| Crystal | Symmetry | System | measured | Method | Remark | Result |
|---|---|---|---|---|---|---|
| orthorhombic Ga2 La1 Pt5 | Immm | - | - | r2SCAN | - | electrons per atom (filled shells, Ga 4s) 1.2; band centre from the Fermi level (filled shells, Ga 4s) -7.33 eV; electrons per atom (filled shells, Ga 4p) 2.2; band centre from the Fermi level (filled shells, Ga 4p) -4.14 eV |
| hexagonal ordered InSe0.75S0.25 | P63mc | - | - | r2SCAN+rVV10 | - | computed band gap 0.90 eV |
| triclinic Cl1 Ni1 O2 | P-1 | - | - | r2SCAN+U+rVV10 | - | quadrupole coupling size (Cl) 9.52 MHz; highest NQR line (Cl) 5.37 MHz |
| trigonal Cu2 Ga2 Mg1 Y1 | P-3m1 | - | - | r2SCAN | - | states at the Fermi level 0.46 per eV per atom |
| rhombohedral Ag3 Au1 S2 | R32 | - | - | r2SCAN | - | nearest neighbours (Au–S) 2.30 Å; nearest neighbours (Ag–S) 2.41 Å |
| hexagonal Ba3 O9 Sr1 Ta2 | P63/mmc | - | - | r2SCAN+U, scaled to measurement | - | energy of Mn²⁺'s emission from r2SCAN+U 2.07 eV |
| tetragonal Cr1 Hf1 Ir2 | P4/mmm | - | - | r2SCAN | - | nearest neighbours (Cr–Ir) 2.75 Å; nearest neighbours (Hf–Ir) 2.75 Å |
| tetragonal lanthanum oxychloride | - | at 300 K | - | r2SCAN | - | median speed (heat carriers along the best direction) 2.1 km/s; median lifetime (heat carriers along the best direction) 5.7 ps |
| hexagonal Fe1 Ge1 Sc1 | P-62m | - | - | r2SCAN | metallic, and in good metals electrons carry most of the heat | electronic thermal conductivity by Wiedemann Franz at 300 K (PBEsol) 2.0 W/(m K); bulk over shear modulus 1.51; longitudinal sound speed 5.97 km/s; transverse sound speed 3.54 km/s; mean sound speed 3.92 km/s; Debye temperature 460 K; minimum lattice thermal conductivity 1.1 W/(m K) |
| CH/platinum diselenide heterobilayer | - | - | - | r2SCAN+rVV10 with HSE06 band edges | - | electron barrier from the lower sheet into the upper 3.00 eV |
| cubic Ba2 Ga1 Nb1 O6 | Fm-3m | substitutional F on the O site (F_O) | - | r2SCAN with HSE06 band edges | further charges may be stable | emission width at 300 K (hole capture at charge 0) 0.67 eV |
| trigonal K2 Mn1 O8 P2 | P-3 | - | - | r2SCAN+U | - | other spins edge below the valence band top 0.03 eV; other spins edge above the conduction band bottom 0.82 eV |
| tetragonal AgAlSe2 (silver aluminum selenide) | P42/m | - | AgAlSe2 (I-42d): volume 23.83 Å³/atom (diffraction) | PBEsol+D3(BJ) | doubtful: it relaxed to a cell whose proportions differ from the given one's by over 8% | volume 25.1 Å³/atom |
| tetragonal Sb1 Sm1 Te1 | P4/nmm | - | - | r2SCAN+rVV10 | - | wavelength (dip in reflectance) 560 nm; reflectance (dip in reflectance) 28 % |
| rhombohedral Gd1 K1 S2 | R-3m | (10-11) face, a half layer of K termination above S, from the bulk band edges | - | r2SCAN+rVV10 | - | surface electron affinity 2.12 eV |
| CsAsP2O8 | P-3 | - | - | r2SCAN | - | energy above hull 0.0 meV/atom; cohesive energy 4.82 eV/atom; density 3.78 g/cm³ |